Calculated properties

| crystal | space group | system | functional | remark | result | expt. |
|---|---|---|---|---|---|---|
| Nb4VN5 | C2/m | - | hybrid DFT (HSE06) | not the ground state | largest spin moment on one atom 1.734 μB | - |
| AlCl3 | C2/m | (001) biaxial strain, ε∥ = -1.5% | PBEsol0 | - | calculated widest gap near the Fermi level 7.228 eV; calculated gap between filled and empty levels 7.228 eV | - |
| VNiSb | F-43m | - | DFT (r2SCAN) | - | energy of formation -0.22 eV/atom | - |
| orthorhombic LaTaO4 | - | - | r2SCAN+rVV10 | - | static permittivity 44.3 | LaTaO4 (monoclinic P21/c): static permittivity 21.2 (ceramic, 300 K, infrared reflectivity fit) |